DFT results

ZrO2 in Pca21, Ag on Zr's site by HSE06 → ZPL energy for electron capture by the -2 charge state 2.84 eV, Franck–Condon shift for electron capture at charge -2 1.11 eV, average phonon energy for electron capture in charge state -2 65 meV, lower bound on the Huang–Rhys factor S for electron capture in charge state -2 16.9, classical barrier for electron capture by multiphonon emission at a center of charge -2 0.68 eV, E<sub>em</sub> (radiative e⁻ capture, initial charge -2) 1.73 eV
PbCeTeO6 in P-31c by HSE06 → computed E<sub>g</sub> 2.83 eV
HgCuAgSiSe<sub>4</sub> in No. 82, (101) face by r²SCAN → surface energy 0.30 J/m2
10H-zinc sulfide in No. 186, S-site Cl (Cl<sub>S</sub>), Wyckoff position 2b at (1/3, 2/3, 0.18), growth conditions that minimize the defect formation energy by r2SCAN with HSE06 band edges (remark: further charges may be stable) → formation energy with the Fermi level at midgap 0.23 eV
cadmium zinc selenide CdZn<sub>3</sub>Se<sub>4</sub> in No. 215 by r²SCAN → r2SCAN electronic dielectric constant 6.44
calcium platinum silicide Ca<sub>10</sub>Pt<sub>7</sub>Si<sub>3</sub> in No. 193 by r²SCAN → shortest Pt–Si bond length 2.37 Å, shortest Ca–Pt bond length 2.92 Å, shortest Ca–Si bond length 3.11 Å
β-silicon nitride, Si vacancy (V<sub>Si</sub>) by HSE06 → full width at half maximum of the emission band at room temperature for electron capture at charge -3 0.68 eV
MgFeNi2C in P4/mmm, -1% strain applied along the [100] axis by PBEsol+SOC → net magnetic moment μ 0.02 μB/atom
C10H22MgN4O16P4 in P-1 by r2SCAN + SOC → spin-orbit-induced spin splitting in the valence band 0.00 meV, spin-splitting coefficient α<sub>VB</sub> 0.00 eV Å, CB spin splitting 0.00 meV, SOC-induced spin-splitting parameter α (conduction band) 0.00 eV Å
europium osmium antimonide EuOs<sub>4</sub>Sb<sub>12</sub> in No. 204 by r²SCAN → net magnetic moment μ 0.34 μB/atom; vs measured: saturation moment per atom 0.3529 μB (1.8 K, magnetisation)
Sc-Zn-Al compound ScZnAl<sub>2</sub> in No. 123 by r²SCAN → second-order elastic constant C<sub>11</sub> 180 GPa, second-order elastic constant C<sub>12</sub> 51.0 GPa, second-order elastic constant C<sub>13</sub> 44.2 GPa, second-order elastic constant C<sub>33</sub> 179 GPa, second-order elastic constant C<sub>44</sub> 83.8 GPa, second-order elastic constant C<sub>66</sub> 82.2 GPa
RbYSe<sub>2</sub>O<sub>8</sub> in No. 147 by r²SCAN → effective mass of electrons in the (001) plane 0.62 mₑ, electron effective mass along c 0.70 mₑ